GGA-PBE predicts that NaOCN (I-4) has an enthalpy of formation of -0.91 eV atom⁻¹.

GGA-PBEsol gives a two-dimensional crystal of HfSn2Te3Se3 (remark: doubtful) an E_vac − E_F of 5.44 eV.

r2SCAN+U gives Ba2Eu2ON2 (I4/mmm, #139) a total-energy difference between valence configurations (trivalent minus divalent) of 0.27 eV per ion and a relative volume decrease for the 2+ → 3+ valence transition of -1.2 %.

r²SCAN predicts that CaMnSi (P4/nmm, #129) has a maximum local magnetic moment of 3.75 μB, a μ_0M_s of 0.00 T and a ferromagnetic stabilization energy relative to the lowest competing magnetic order of -297 meV per magnetic atom. In experiments on it, the ordered moment is 3.27 μB (powder, for Mn, neutron diffraction).

GGA-PBE predicts that Tb2NH3 (Pn-3m, #224) has a compression modulus of 101 GPa.

r²SCAN gives SrMg2N2 (P-3m1) a cell volume per atom of 14.3 Å³ per atom.

r2SCAN+U predicts that MgGaCrO4 (P-4m2) has an energy difference ΔE = E(AFM) − E(FM) with both states in the same structure of -21.7 meV per magnetic atom, a Δ(E_↑↓ − E_↑↑) per 1% increase in cell volume of 2.09 meV per magnetic atom, a relative volume excess of the ferromagnetic state over the antiparallel spin state of 0.24 %, a local moment size ratio m_FM/m_AFM of 1.01, a −Δ(E_FM − E_AFM)/(E_FM − E_AFM) for a 1% volume increase of 9.6 % and an energy difference E_FM − E_AFM at the same geometry of 22 meV per magnetic atom.

r2SCAN+rVV10 gives MgHgS2 (R3m) a lowest zone-center optical phonon frequency (negative if imaginary) of -26.23 cm-1.